Within DFT-r2SCAN, La3WO6(BO3) in P6_3, no. 173 (for T = 300 K) is found to have a median phonon MFP for thermal transport of 6.7 nm, a median group speed of heat-conducting phonon modes of 2.4 km s⁻¹ and a median τ of heat-carrying phonons of 4.1 ps.
ZrSSe in P2_1/m, no. 11 was studied in QSGW, where its calculated Eg equals 1.64 eV. In the lab, ZrSSe (alloy, P-3m1) shows a band gap of 1.32 eV (optical absorption).
ScMoO4F in C2/c, no. 15 was studied in G0W0 from r2SCAN, before the exciton, where its calculated G0W0 band gap without excitonic effects equals 6.65 eV.
LiInCl4 in C2/m, no. 12 was studied in r2SCAN+rVV10, where its m*e (∥ layers) equals 0.47 m_0, its n-type DOS effective mass equals 0.52 m_0, its Nc at 300 K equals 9.5e+18 cm^-3, its energy separation to the next conduction band equals 2.78 eV, its hole effective mass equals 3.1 m_0 and its intralayer hole effective mass equals 5.9 m_0.
Y3MgC3 in Pmma, no. 51 was studied in r2SCAN+rVV10, where its magnesium electric field gradient (Vzz) equals -2.70 ×10²¹ V/m², its quadrupole asymmetry parameter for magnesium equals 0.06, its magnitude of the Mg quadrupole coupling constant equals 13.0 MHz and its highest-frequency Mg NQR line equals 3.90 MHz.
Within r2SCAN+rVV10, Tl4NpO5 in I4/m is found to have an enthalpy of formation of -1.74 eV per atom.
Ca3V2O7 in I4/mmm, no. 139 was studied in DFT-r2SCAN, where its volume per atom equals 11.3 Å^3/atom.
Within DFT-PBEsol, IrCu6 in Fmmm, no. 69 is found to have a lowest optical phonon frequency at Γ (imaginary shown as negative) of -74.43 cm-1.
Within r2SCAN+rVV10, RbMgInBr6 in P-31c is found to have a mean Bader basin volume V_Bader of Rb of 29.4 Å3, a mean Bader basin volume V_Bader of Mg of 5.9 Å3, a mean Bader basin volume V_Bader of In of 15.1 Å3 and a mean Bader basin volume V_Bader of Br of 40.0 Å3.
MnGeO3 in C2/c, no. 15 (for T = 300 K) was studied in r2SCAN+U, where its median phonon MFP for thermal transport equals 34 nm, its median group speed of heat-conducting phonon modes equals 3.0 km s⁻¹ and its median τ of heat-carrying phonons equals 10 ps.
Within DFT-r2SCAN, Zr2RhZn16 in R3m, no. 160 is found to have an enthalpy of formation of -0.24 eV per atom.
ScZrRh6 in P6_3/mmc, no. 194 was studied in DFT-r2SCAN, where its CIELAB lightness L* equals 81, its CIE 1976 a* coordinate equals 4, its colour coordinate b* equals 6 and its chroma C* equals 8.
Within DFT-r2SCAN, Y3MgCuAu2In2 in Amm2, no. 38 is found to have an imaginary dielectric function ε2 (interband only) at 3 eV of 12 and an imaginary dielectric function ε2 (interband only) at 5 eV of 6.7.
Within r2SCAN+D4, CsIO3 in R3m, no. 160 is found to have a calculated smallest valence-to-conduction band gap at the same k-point of 3.437 eV. Measurements on it find a band gap of 4.2 eV (powder).
LaY2AlC in P4/mmm was studied in DFT-r2SCAN, where its C11 equals 157 GPa, its C12 equals 42.6 GPa, its C13 equals 27.0 GPa, its C33 equals 134 GPa, its C44 equals 46.7 GPa and its C66 equals 62.2 GPa.
Within DFT-r2SCAN, CaPdSn in Pnma, no. 62 is found to have a Fermi-level DOS including spin-orbit effects of 0.38 per eV per atom.